Computed values

r²SCAN run on rhombohedral KS2Sc in R-3m, No. 166, T/K = 600 finished: κL along a = 3.3 W m⁻¹ K⁻¹, κph ∥ b = 3.3 W m⁻¹ K⁻¹, κL along c = 2.0 W m⁻¹ K⁻¹
r2SCAN+rVV10 run on zinc blende cadmium telluride, T/K = 300 finished: lattice thermal conductivity κL = 5.6 W m⁻¹ K⁻¹, phonon thermal conductivity of the isotopically pure crystal = 5.7 W m⁻¹ K⁻¹, lattice thermal conductivity at a grain size of 100 nm = 2.5 W m⁻¹ K⁻¹, lattice thermal diffusivity = 4.8 mm²/s, heat capacity at constant volume (Cv) = 1.17 MJ/(m³ K), heat-capacity-weighted phonon–phonon linewidth in per cent of frequency = 2.7 [expt.: thermal conductivity = 7.5 W/(m K) (300 K)]
r2SCAN+rVV10 run on tetragonal As4BeCdSn2 in I-4, No. 82, T/K = 600 finished: κL along a = 5.5 W m⁻¹ K⁻¹, κph ∥ b = 5.5 W m⁻¹ K⁻¹, κL along c = 4.6 W m⁻¹ K⁻¹
r2SCAN+rVV10 run on cubic GaIn3Sb4 in P-43m, No. 215, T/K = 300 finished: lattice thermal conductivity κL = 12 W m⁻¹ K⁻¹, phonon thermal conductivity of the isotopically pure crystal = 12 W m⁻¹ K⁻¹, lattice thermal conductivity at a grain size of 100 nm = 4.8 W m⁻¹ K⁻¹, lattice thermal diffusivity = 9.7 mm²/s, heat capacity at constant volume (Cv) = 1.21 MJ/(m³ K), heat-capacity-weighted phonon–phonon linewidth in per cent of frequency = 0.83
r2SCAN+rVV10 run on Cu2MgGeTe4 in I-42m, at 300 K finished: lattice thermal conductivity κL = 6.2 W m⁻¹ K⁻¹, phonon thermal conductivity of the isotopically pure crystal = 6.3 W m⁻¹ K⁻¹, lattice thermal conductivity at a grain size of 100 nm = 3.0 W m⁻¹ K⁻¹, lattice thermal diffusivity = 4.4 mm²/s, heat capacity at constant volume (Cv) = 1.41 MJ/(m³ K), heat-capacity-weighted phonon–phonon linewidth in per cent of frequency = 1.3
r2SCAN+U run on monoclinic AsCuFeO6 in C2/c, No. 15, T/K = 300 finished: lattice thermal conductivity κL = 12 W m⁻¹ K⁻¹, phonon thermal conductivity of the isotopically pure crystal = 12 W m⁻¹ K⁻¹, lattice thermal conductivity at a grain size of 100 nm = 8.0 W m⁻¹ K⁻¹, lattice thermal diffusivity = 4.1 mm²/s, heat capacity at constant volume (Cv) = 3.02 MJ/(m³ K), heat-capacity-weighted phonon–phonon linewidth in per cent of frequency = 1.1
r²SCAN run on orthorhombic Ba2CaN4W in Fddd, No. 70, T/K = 300 finished: lattice thermal conductivity κL = 0.83 W m⁻¹ K⁻¹, phonon thermal conductivity of the isotopically pure crystal = 0.83 W m⁻¹ K⁻¹, lattice thermal conductivity at a grain size of 100 nm = 0.78 W m⁻¹ K⁻¹, lattice thermal diffusivity = 0.45 mm²/s, heat capacity at constant volume (Cv) = 1.85 MJ/(m³ K)
r2SCAN+rVV10 run on VBSe3 in R-3, at 300 K (remark: metallic, and in good metals electrons carry most of the heat; the lattice part leaves out scattering by electrons, so may be too high) finished: lattice thermal conductivity κL = 6.5 W m⁻¹ K⁻¹, phonon thermal conductivity of the isotopically pure crystal = 6.7 W m⁻¹ K⁻¹, lattice thermal conductivity at a grain size of 100 nm = 4.4 W m⁻¹ K⁻¹, lattice thermal diffusivity = 3.4 mm²/s, heat capacity at constant volume (Cv) = 1.91 MJ/(m³ K), heat-capacity-weighted phonon–phonon linewidth in per cent of frequency = 1.1
r²SCAN run on orthorhombic Ca2O5SnZn in Cmc21, No. 36, T/K = 600 finished: lattice thermal conductivity κL = 2.3 W m⁻¹ K⁻¹, phonon thermal conductivity of the isotopically pure crystal = 2.3 W m⁻¹ K⁻¹, lattice thermal conductivity at a grain size of 100 nm = 2.1 W m⁻¹ K⁻¹, lattice thermal diffusivity = 0.73 mm²/s, heat capacity at constant volume (Cv) = 3.09 MJ/(m³ K), heat-capacity-weighted phonon–phonon linewidth in per cent of frequency = 5.6
r2SCAN+rVV10 run on rhombohedral As2K4Pt in R-3m, No. 166, T/K = 300 finished: lattice thermal conductivity κL = 0.93 W m⁻¹ K⁻¹, phonon thermal conductivity of the isotopically pure crystal = 0.93 W m⁻¹ K⁻¹, lattice thermal conductivity at a grain size of 100 nm = 0.74 W m⁻¹ K⁻¹, lattice thermal diffusivity = 0.80 mm²/s, heat capacity at constant volume (Cv) = 1.15 MJ/(m³ K), heat-capacity-weighted phonon–phonon linewidth in per cent of frequency = 4.5
r²SCAN run on hexagonal Cs2Ge3O9Ti in P63/m, No. 176, T/K = 600 finished: κL along a = 1.1 W m⁻¹ K⁻¹, κph ∥ b = 1.1 W m⁻¹ K⁻¹, κL along c = 1.6 W m⁻¹ K⁻¹
r²SCAN run on gugiaite (BeCa2O7Si2), T/K = 300 finished: lattice thermal conductivity κL = 3.5 W m⁻¹ K⁻¹, phonon thermal conductivity of the isotopically pure crystal = 3.5 W m⁻¹ K⁻¹, lattice thermal conductivity at a grain size of 100 nm = 2.8 W m⁻¹ K⁻¹, lattice thermal diffusivity = 1.5 mm²/s, heat capacity at constant volume (Cv) = 2.38 MJ/(m³ K), heat-capacity-weighted phonon–phonon linewidth in per cent of frequency = 2.7